Computed values

According to vdW-DF2, Zn2LaCu (F-43m, cubic) (remark: doubtful: it includes the strain energy of another functional's geometry) has a formation energy of -0.22 eV per atom. At the r²SCAN+rVV10 level, C32H34N4O2 (P-1) shows a nearest neighbours (C–H) of 1.08 Å, a nearest neighbours (C–C) of 1.22 Å, a nearest neighbours (N–N) of 1.27 Å, a nearest neighbours (O–N) of 1.27 Å and a nearest neighbours (C–N) of 1.40 Å. At the DFT-PBEsol level, FrRbK2OI2 (I4mm, tetragonal) shows a mean electron effective mass of 0.31 electron masses. According to DFT-r2SCAN, the (11-20) surface of Y3Rh2AgIn3 (P-62m) (ending in 2 In over Rh2Ag) has a work function of 4.03 eV. At the DFT-r2SCAN level, Ti4Ru3Ga (P4/mmm) shows an electrons per atom (filled shells, Ga 4p) of 2.5 and a band centre from the Fermi level (filled shells, Ga 4p) of -3.55 eV. In the lab, ZnMoO4 (P-1) shows an optical gap of 3.96 eV (roughly, as the cut-off of a 2 mm thickness, at an unstated temperature, by optical transmission, on a single crystal). According to DFT-HSE06, triclinic ZnMoO4 has a calculated band gap of 5.10 eV. According to DFT-r2SCAN, BaPtZn (P4/nmm) has a volume of 25.2 Å³ per atom. According to r²SCAN+rVV10, Rb2RuI2Cl4 (C2/m, monoclinic) has an electron mass (at 16° from the normal to the ab plane) of 0.90 m_e and an electron mass (along b) of 2.5 m_e. According to DFT-r2SCAN, YPd4In8 (I4/mmm, tetragonal) has a permittivity at 633 nm (ε1) of -5.4 and a permittivity at 633 nm (ε2) of 23. At the DFT-PBEsol level, CaAuSb (P63mc, hexagonal) (under uniaxial strain of +2.4% in the [1-100] direction) shows a lowest optical phonon at the zone centre (negative if imaginary) of 52.60 cm⁻¹. According to DFT-r2SCAN, YGeF7 (P21/c, monoclinic) has a rms displacement at 298 K (F, a) of 0.107 Å, a rms displacement at 298 K (F, b) of 0.111 Å and a rms displacement at 298 K (F, c) of 0.106 Å. Measurements on CdTe (F-43m) find a C44 of 19.9 GPa (cubic, single crystal). At the PBE0 level, CdTe shows an elastic constant C33 of 51.8 GPa, an elastic constant C44 of 21.3 GPa and an elastic constant C66 of 21.3 GPa.